| compound | space group | case | lab value | theory | remark | result |
|---|---|---|---|---|---|---|
| (10-1)-oriented GaCs6Sb3 surface | P21/m | outermost layer Cs, subsurface 2 Cs, Sb, Cs and 2 Sb, from the bulk band edges | - | r2SCAN+rVV10 | - | surface ionization potential 1.89 eV |
| AlGa3N4 | I-42m | - | AlGa3N4 (alloy, P63mc): band gap = 3.95 eV (film, 106 nm, 300 K, spectroscopic ellipsometry) | DD-RSH-CAM | - | computed Eg (direct) 4.085 eV |
| Sc3InN(110) [Pm-3m]/Si3N4(10-10) [P31c] | - | - | - | r2SCAN+rVV10 with HSE06 band edges | this method failed a lab check: a barrier's change between two metals on one substrate | Schottky barrier height for electrons 3.49 eV; Schottky barrier height for holes 2.66 eV |
| AuY4AsTe2 | P2/m | - | - | r2SCAN+rVV10 | metallic, and in good metals electrons carry most of the heat | Pugh's ratio B/G 2.17; longitudinal sound velocity 4.07 km/s; shear wave velocity 2.17 km/s; Debye sound velocity vD 2.43 km/s; θ_Debye 241 K; glass limit of κ_lat 0.52 W/m-K |
| melt-quenched amorphous Ta0.75Ba0.13Ge0.12O2.245 | - | - | - | r2SCAN | a learned potential made the glass | DC dielectric constant 16.095 |
| AgMn2InS4 | I-42m | - | - | r2SCAN | - | ⟨μ_spin(Mn)⟩ including induced moments 4.87 μB |
| RbLiCdO2 | C2/m | +1% biaxial strain in the (001) plane | - | MACE-MPA-0 (machine-learned potential) | - | volume 17.4 Å³/atom |
| TiVB2 | P21/c | 2 + 2 superlattice | - | PBEsol | - | computed electronic band gap 0.00 eV |
| (10-10)-oriented Zn2SrBaO2Se2 surface | P3m1 | outermost layer a half layer of Zn2O2, subsurface BaSe, from the bulk band edges | - | r2SCAN | - | surface ionization potential 4.89 eV |
| C14H4S12 | P-1 | +3% uniaxial strain along [010], other dimensions held | - | HSE06+D3 | doubtful: the cells may differ in a second way, such as a distortion that only some of them made, so their differences needn't come from the stated change | computed Eg (direct) 2.172 eV; E_strain 0.411 meV per atom; longitudinal stress in uniaxial tension (+) or compression (−) 0.342 GPa |
| TaTiLaO6 | C2 | - | - | r2SCAN | - | powder SHG coefficient 1.45 pm/V; largest nonlinear optical coefficient d with fundamental and second harmonic polarised in the same direction 2.40 pm/V; Miller's ratio 0.031 pm/V |
| SnZr2 | P63/mmc | - | - | PBEsol | - | ΔE relative to I4/mcm -49.67 meV per atom |
| Zr3Y4O12 | P-1 | Zr vacancy, site 2i at 0.15 0.6 0.33 | - | r2SCAN with HSE06 band edges | - | (+4/+3) defect level above the top of the valence band 0.60 eV; (+4/+3) defect level below the bottom of the conduction band 5.22 eV; (+1/0) defect level above the top of the valence band 1.53 eV; donor ionization energy (+1/0) 4.29 eV; acceptor ionization energy (0/-1) 1.99 eV; (0/-1) defect level below the bottom of the conduction band 3.84 eV |
| CrMnO3 | P-1 | - | - | r2SCAN with spin–orbit coupling | - | magnetic anisotropy constant K 1.75 MJ/m³; magnetic anisotropy energy (MAE) 0.27 meV per magnetic atom |
| zinc-blende CdS | F-43m | +1% uniaxial strain along [001] | unstrained CdS (P63mc): thermal conductivity = 20 W/(m K) (300 K); unstrained CdS (greenockite, P63mc): thermal conductivity = 14 W/(m K) (in the basal plane), thermal conductivity = 16 W/(m K) (along c) | r2SCAN | - | min. optical phonon freq. at Γ (imag. as negative) 226.4 1/cm; lattice thermal conductivity at room temperature, averaged over x, y and z 15.40 W/m-K; 300 K lattice thermal conductivity (LTC) transverse to the c axis 15.33 W/m-K; lattice thermal conductivity parallel to c (300 K) 15.53 W/m-K; direction-averaged lattice contribution to the thermal conductivity at room temperature with every element isotopically pure 16.23 W/m-K |
| ZnGaInO4 | P2/m | defect pair of N on the O site and Li on the Zn site, an ordered alloy | - | HSE06 | - | (+3/-1) defect level above the top of the valence band 1.27 eV; (+3/-1) defect level below the bottom of the conduction band 1.71 eV; (-1/-2) defect level above the top of the valence band 2.87 eV; (-1/-2) defect level below the bottom of the conduction band 0.12 eV |
| SnAl2Br8 | C2/m | - | - | r2SCAN+rVV10 | - | volume 33.6 Å³/atom |
| C7H5NdO7S | P-1 | - | - | r2SCAN+rVV10 | - | G 17.6 GPa; elastic modulus 46.9 GPa; Poisson's ratio σ 0.33; density 2.80 g/cm^3; bulk modulus B 37.6 GPa; universal anisotropic index 3.6 |
| La2CoPdGe4Si2 | P4mm | 1 + 1 superlattice | - | HISS+SOC | - | computed electronic band gap 0.00 eV |
| Co4Cu3AgO12 | Im-3 | - | - | r2SCAN+U | One compound that might be among its lowest competing phases, Cu5Co19O32 (structure by analogy, space group R3m, with 56 atoms in its primitive cell), went uncalculated, so the energy above the hull may be too low | hull distance 98 meV per atom |
| W2CaO6 | C2/m | - | - | HSE06 | - | maximum absolute local magnetic moment on W (atomic-sphere integration) 0.44 μB |
| VTiC | I-42d | - | - | r2SCAN | - | G 113 GPa; elastic modulus 288 GPa |
| TaPd | P4/mmm | (110) surface, 7.9 Å film | - | PBEsol | - | WF 4.44 eV |
| WFe4Pt | F-43m | (110) surface, ending in half a plane of Fe over WFe2Pt | - | r2SCAN | - | E_surf 2.54 J/m² |
| Ge5Te6 | R-3m | - | - | r2SCAN+rVV10 | - | imaginary part of the interband dielectric function at 3 eV 21; imaginary part of the interband dielectric function at 5 eV 4.5 |
| TlSbP2S6 | P21 | - | - | r2SCAN+rVV10 | - | specific isochoric heat capacity cv at T = 298 K 0.373 kJ/(kg K) |
| In9Pt2Ba3 | Immm | - | - | r2SCAN | - | unscreened Drude plasma energy 3.04 eV; unscreened plasma energy (minimum over polarisation directions) 2.38 eV; lowest plasmon energy 10.82 eV; plasmonic quality factor −ε1/ε2 at 633 nm 0.16; opaque-surface solar absorptance α_sol 40 %; T_vis of a 10 nm film 24 % |
| mullite-type Al2Fe2Bi2O9 | - | - | - | r2SCAN+U | - | bulk elastic modulus 101 GPa |
| C18H10F2N2O4 | P-1 | at 1 GPa | - | r2SCAN+rVV10 | - | electronic density of states near the Fermi level (within about 0.4 eV) 0.079 states/eV per atom |
| B2ClBr5 | Pm | - | - | PET-MAD-S 1.6+D3(BJ) (machine-learned potential) | - | min. optical phonon freq. at Γ (imag. as negative) 27.39 1/cm |
| Ne | Fm-3m | - | - | LDA | doubtful | mh* (harmonic average over directions) 3.757 m0 |
| Heusler Ru2NbGa | Fm-3m | - | - | r2SCAN | - | closest Ru–Ga contact distance 2.67 Å; closest Ru–Nb contact distance 2.67 Å |